Calculated properties

Compound & Symmetry & Case & experimental value & Method & Remark & Result \\
\hline
monoclinic AgBi2Se3F & P2_1/m & - & - & r²SCAN & - & calculated energy band gap 0.9 eV \\
cubic LiBr (100) covered by monoclinic InGa3N4 (010) [wurtzite (11-20)] & - & - & - & r2SCAN+rVV10 & - & interfacial work of separation 1.20 J m⁻²; closest atomic contact across the interface 1.97 Å; interface dipole Δ 0.457 eV \\
rhombohedral W-Cr compound W7Cr6 & R-3m & - & - & r²SCAN & - & Cr–Cr nearest-neighbor distance 2.37 Å; minimum tungsten–chromium bond distance d_min 2.53 Å; W–W nearest-neighbor distance 2.56 Å \\
hexagonal hafnium nickel phosphide HfNiP & P-6m2 & (0001)-plane biaxial strain: +1.2% & - & PET-OMAD-S (machine-learned potential) & - & E_strain 4.409 meV/atom; ⟨σ∥⟩ (tension positive) 4.221 GPa \\
tetragonal GdSb2O4I & P4/mmm & - & - & r²SCAN & - & occupation n_5d per Gd atom 1.1; occupied Gd 5d band center relative to the valence band maximum -4.38 eV; occupation n_4f per Gd atom 7.1; occupied Gd 4f band center relative to the valence band maximum -3.69 eV; occupation n_5s per Sb atom 1.7; occupied Sb 5s band center relative to the valence band maximum -7.13 eV \\
Fe15Si & Pm-3m & - & - & r²SCAN & - & zz component of the Si electric-field-gradient tensor in its principal axis system 0.00 ×10²¹ V/m² \\
rhombohedral cesium thorium uranium oxide Cs2ThU3O12 & R-3m & - & - & r2SCAN shifted to the HSE06 gap+SOC & - & direct absorption edge (α = 1 μm⁻¹) 3.59 eV; calculated E_onset − Eg 0.13 eV; direct absorption edge (α = 10 μm⁻¹) 4.36 eV; α at 589 nm (direct transitions only) 0.00 per μm; ideal solar cell efficiency for a 0.5 μm thick absorber with direct absorption only 1.0 % \\
tetragonal Hf-Ti-Pd compound HfTiPd14 & P4/mmm & - & - & r²SCAN & - & bare plasma frequency ωpl 3.99 eV; rms electron group velocity at EF 3.20 ×10⁵ m/s; electrical resistivity times electron MFP 12.1 ×10⁻¹⁶ Ω m²; ωp,min 3.54 eV; maximum plasma frequency 4.19 eV; resistivity–mean free path product along the best axis 11.2 ×10⁻¹⁶ Ω m² \\
monoclinic yttrium manganese tungsten oxide YMnW2O8 & P2 & - & - & r2SCAN+U & the magnetic order is undecided & largest atomic magnetic moment 4.20 Bohr magnetons; saturation magnetization 0.33 T; energy by which FM order is favored over the best competing order -7 meV per magnetic atom \\
monoclinic lanthanum bismuth titanium oxide LaBi3Ti3O12 & Pc & - & - & r²SCAN & - & frequency ω of the strongest infrared-active mode 245 cm^-1; IIR of the strongest band 2674 km/mol; ΣI_IR 30227 km/mol; frequency of the highest polar LO mode 859 cm^-1 \\
1:2 ordered perovskite Sr3NiTa2O9 & - & - & - & r2SCAN+U & - & energy above the hull (EAH) 0.0 meV/atom; mass per unit volume 7.17 g/cc; ΔHf (incl. SOC) -3.139 eV per atom \\
wolframite InNbO4 (11-1) covered by rock-salt KI (100), fit 2 & - & - & - & r2SCAN+rVV10 & - & interfacial work of separation 0.442 J m⁻²; closest atomic contact across the interface 2.63 Å; interface dipole Δ -1.13 eV \\
Pd3Cu2Zn4 & C2/m & - & - & r²SCAN & - & unscreened Drude ħω_p 7.32 eV; minimum principal-axis bare plasma energy ħω_p,min 6.54 eV; LSPR quality factor −ε′/ε″ (λ = 633 nm) 1.4; opaque-surface solar absorptance α_sol 25 %; T_vis of a 10 nm film 41 %; width of the energy range where the principal components of Re ε differ in sign 0.00 eV \\
orthorhombic Y-Mg-Ru compound Y3MgRu & Fmmm & - & - & r²SCAN & - & electronic density of states at the Fermi level N(EF) 0.93 per eV per atom \\
monoclinic AsTe2 & P2_1/c & temperature: 900, bands: hse06, carriers: electrons, doping: 19 & - & perturbation theory (r2SCAN) & - & high-frequency dielectric constant ε∞ used in the AMSET calculation 17.2 \\
La2ScO2 & I4/mmm & - & - & PBEsol & - & density of states within about 0.2 eV of the Fermi energy 1.774 states/eV per atom \\
orthorhombic La-Mg-Ru-Ir compound La2Mg4RuIr & Amm2 & - & - & r²SCAN & - & ε″ (interband, 3 eV) 13; ε″ (interband, 5 eV) 5.1 \\
tetragonal Hf-Cr-Al compound Hf2CrAl & P4/mmm & - & - & r²SCAN & - & occupation n_5d per Hf atom 3.1; DOS-weighted average of E − EF over occupied Hf 5d states -2.04 eV; occupation n_3d per Cr atom 5.2; DOS-weighted average of E − EF over occupied Cr 3d states -1.36 eV; occupation n_3p per Al atom 2.4; DOS-weighted average of E − EF over occupied Al 3p states -2.77 eV \\
NbWMo2Si8 & Pmmm & - & - & PBEsol & - & formation energy from the elements -0.6 eV per atom \\
monoclinic Li4InAsO6 & C2 & Si on the As site (Si_As) & - & HSE06 & further charges may be stable & transition level ε(-1/0) measured from the VBM 1.05 eV; transition level ε(-1/0) measured down from the CBM 3.84 eV \\
cubic Co-Ga-Sn compound CoGaSn(111) surface & F-43m & nonmagnetic calculation & - & r²SCAN & - & γ_surf 1.1 J m⁻² \\
monoclinic magnesium gold fluoride MgAu2F8 & P2_1/c & Bi on the Mg site (Bi_Mg), sublattice concentration 1/4 & - & r²SCAN & - & length of lattice vector a 5.665 Å; lattice constant b 5.482 Å; c lattice constant 11.05 Å; average bond length at the dopant site (6 nearest neighbors) 2.328 Å; change in cell volume per atom 4.011 % \\
monoclinic rubidium promethium actinium telluride Rb3Pm2AcTe6 & C2/m & - & - & r2SCAN+rVV10 & - & conduction-band effective mass 0.51 m_e \\
orthorhombic In3BP4 & Pmm2 & - & - & WC & doubtful: it includes the strain energy of another functional's geometry & formation energy from the elements -0.1 eV per atom \\
tetragonal YBi2O4Cl & P4/mmm & - & optical gap = 2.5 eV (from a Tauc plot that assumes an indirect gap, at an unstated temperature, by diffuse reflectance, on a powder) & HSE06 & - & calculated energy band gap 2.4 eV \\
tetragonal Ti-Ag-Au-Ga compound Ti8AgAuGa6 & I4/mmm & - & - & MACE-MPA-0 (machine-learned potential) & - & bulk modulus B 128 GPa \\
monoclinic C8H18N2S4 & C2/m & - & - & rVV10 & - & average volume per atom 11 A^3/atom \\
Tm2Sn2O7 & Fd-3m & - & - & r²SCAN & - & n-type DOS effective mass 0.35 m_e; CB effective density of states at 300 K 5.2e+18 per cm³; energy of the next conduction band above the lowest one 1.84 eV; effective mass of holes 1.8 m_e; density of states effective mass of holes 4.5 m_e; valence band effective density of states Nv at 300 K 2.4e+20 per cm³ \\
Ca5YSe6 & C2/m & - & - & r2SCAN+rVV10 & - & zz component of the Y electric-field-gradient tensor in its principal axis system 0.05 ×10²¹ V/m²; asymmetry parameter η of the Y EFG tensor 0.48 \\
Li6CrI8 & I4/mmm & - & - & r2SCAN+U+rVV10 & - & mean Cr spin magnetic moment including the spin polarization it induces 4 Bohr magnetons \\
monoclinic CrTeS4 & P2/m & - & - & r2SCAN+rVV10 & - & single-crystal elastic constant C11 162 GPa; single-crystal elastic constant C12 32.5 GPa; single-crystal elastic constant C13 13.6 GPa; single-crystal elastic constant C22 142 GPa; single-crystal elastic constant C23 14.0 GPa; single-crystal elastic constant C33 29.4 GPa \\
rhombohedral Y2CSb & R-3m & - & - & r²SCAN & - & Fermi-level density of states g(EF) in the presence of SOC 0.26 per eV per atom \\